Calculated properties

## HfGeTe (space group P4/nmm)
r2SCAN+rVV10 results
N(EF) including spin-orbit coupling: 0.20 per eV per atom

## Y2PdGa12 (space group P4/nbm, #125)
r²SCAN results
Y 4d partial density of states at the Fermi level per eV per Y atom: 0.37
Pd 4d partial density of states at the Fermi level per eV per Pd atom: 0.11
Ga 4s partial density of states at the Fermi level per eV per Ga atom: 0.057
Ga 4p partial density of states at the Fermi level per eV per Ga atom: 0.16

## CaMg11Zn (space group C2/m)
r²SCAN results
B0: 39 GPa

## Ac4Ir2S (space group R-3m, #166)
r2SCAN+rVV10 results
imaginary part of the interband dielectric function at 3 eV: 11
imaginary part of the interband dielectric function at 5 eV: 5.0

## BaCaAg (space group P21/c, #14)
GGA-PBEsol results
total magnetic moment per atom: 0.0 Bohr magnetons per atom

## 2H-CuInO2 (space group P63/mmc), Sn on In's site, in the growth that favours it most
r2SCAN with HSE06 band edges results
formation energy (EF = Eg/2): 0.45 eV

## rock-salt tantalum carbide (space group Fm-3m, #225)
r²SCAN results
highest phonon frequency ω_max: 676 1/cm
DOS-weighted average phonon frequency ωav: 370 1/cm
Debye temperature θD from the average phonon frequency: 711 K
width of the largest phonon bandgap: 368 1/cm
zero-point vibrational energy: 68.9 meV atom⁻¹
specific isochoric heat capacity cv at T = 298 K: 0.191 kJ/(kg K)
observed: Debye temperature = 489 K (calorimetric, computed per mole of metal atoms only, low-temperature specific heat)

## Mg4ZnSSeTe3 (space group Cm, #8)
CAM-B3LYP results
calculated bandgap energy: 5.0 eV

## SrPdInGa (space group R3m, #160)
r²SCAN results
shear modulus of elasticity: 26.0 GPa
E-modulus: 67.5 GPa
Poisson's ratio: 0.30
density ρ: 6.32 g/cm3
bulk modulus B: 53.0 GPa
AU: 0.27

## La3IrGa3Si2 (space group P-62m, #189)
r²SCAN results
calculated band gap with SOC: 0.00 eV

## CrCmO4 (space group I4122)
r2SCAN+U shifted to the HSE06 gap results
n∞: 2.31
high-frequency dielectric constant: 5.32
refractive index n (λ = 589 nm): 2.90
static electronic birefringence: 0.163
589 nm birefringence: 0.173
energy at which direct absorption first reaches 1 per micrometre: 2.29 eV

## LiCuPa2S5 (space group Cmc21, #36)
r²SCAN results
E(VB) − E(VB−1) in the spin channel of the valence-band maximum: 0.00 eV

## Hf2PdSi2 (space group P4/mbm, #127)
r²SCAN results
average Bader volume of Hf: 14.0 Å³
average Bader volume of Pd: 20.1 Å³
average Bader volume of Si: 17.0 Å³

## InGaS3 (space group P61, #169), temp. 300 K
r²SCAN results
phonon thermal conductivity in the a direction inside one 100 nm grain: 1.4 W/m-K
lattice thermal conductivity along the b axis within a single 100 nm grain: 1.4 W/m-K
κL ∥ c (within one 100 nm grain): 1.8 W/m-K

## Pt(001) on Ta3N5(011) (pseudobrookite structure)
r2SCAN+rVV10 results
remark: this method failed its lab check
interfacial work of separation: 2.15 J m-2
adhesion work (no more than twice the surface energy of the metal): 2.15 J m-2
equilibrium contact angle: 98 deg

## Zr2Mn3Ge (space group P63/mmc, #194), double counting: fixed, kelvin: 600
r2SCAN+DMFT at 600 K with a fixed double counting, paramagnetic results
band gap of the paramagnetic state from DMFT: 0.0 eV
maximum single-axis long-lived local moment of the paramagnetic phase from DMFT: 1.60 μ_B
largest equal-time local moment along one axis in DMFT: 2.57 μ_B

## K2Ta3Cl9 (space group C2/m, #12)
r2SCAN+rVV10 results
distance between the nearest tantalum and chlorine atoms: 2.46 Å
distance between the nearest potassium and chlorine atoms: 2.99 Å

## EuBe2P2 (space group P-3m1, #164)
r²SCAN results
asymmetry parameter of the electric field gradient at P: 0.00

## In3PaBr7 (space group Cm, #8)
r2SCAN+rVV10 results
formation energy from the elements: -1.1 eV/atom

## SnAs2Se4 (space group Cmcm, #63)
r²SCAN results
number of electrons in occupied 4p states per Se atom: 4.3
Se 4p-band center vs. VBM (occupied states): -2.85 eV

## CaScZn4 (space group Pmmm, #47), (001) in-plane biaxial strain of -1%
HSE results
softest optical mode frequency at q = 0 (negative if unstable): 89.27 1/cm

## BaCuAgSnGe (space group C2, #5), lattice fixed to that of BaAuAgSnGe
r²SCAN results
electronic density of states near the Fermi level (within about 0.2 eV): 0.379 states/eV per atom

## YbCoGa5 (space group P4/mmm)
r²SCAN results
N(EF): 0.39 per eV per atom

## C15H15NO8 (space group P-1, #2), Cl_{O} defect, 2i Wyckoff site with reduced coordinates (0.24, 0.18, 0.46)
r2SCAN+rVV10 with HSE06 band edges results
(+/0) thermodynamic transition level above the valence band edge: 0.59 eV
(+/0) thermodynamic transition level below the conduction band edge: 2.68 eV
(0/−) thermodynamic transition level above the valence band edge: 2.41 eV
(0/−) thermodynamic transition level below the conduction band edge: 0.86 eV

## Ba2CoIn (space group R3m, #160)
vdW-DF-cx results
electronic density of states near the Fermi level (within about 0.2 eV): 1.033 states/eV per atom
average band velocity magnitude at EF: 2.400 10⁵ m/s

## Cu2CdTiS4 (space group Pc)
r²SCAN results
cell volume per atom: 20 Å³/atom

## ordered In0.75Ga0.25As (space group Pmm2, #25)
HSE results
calculated bandgap energy: 0.5 eV
observed: In0.75Ga0.25As (alloy, F-43m): band gap = 0.57 eV (12 K, band-to-band photoluminescence peak)

## KNa2P (space group Pmmn)
HSE results
formation energy from the elements: -0.3 eV/atom

## Sc2IrSi2 (space group P4/mbm, #127)
r²SCAN results
elastic constant C11: 221 GPa
elastic constant C12: 193 GPa
elastic constant C13: 79.9 GPa
elastic constant C33: 233 GPa
elastic constant C44: 91.6 GPa
elastic constant C66: 123 GPa

## TaNi (space group P4/nmm, #129), (001) in-plane biaxial strain of -0.75%
mBEEF results
cell volume per atom: 14 Å³/atom

## Ca2Au3 (space group P4/mbm, #127)
r²SCAN results
average Bader volume of Ca: 13.5 Å³
average Bader volume of Au: 29.6 Å³

## LuCoO3 perovskite (space group Pnma)
r2SCAN+U results
shear modulus of elasticity: 116 GPa
E-modulus: 299 GPa
Poisson's ratio: 0.28
density ρ: 9.41 g/cm3
bulk modulus B: 229 GPa
AU: 0.22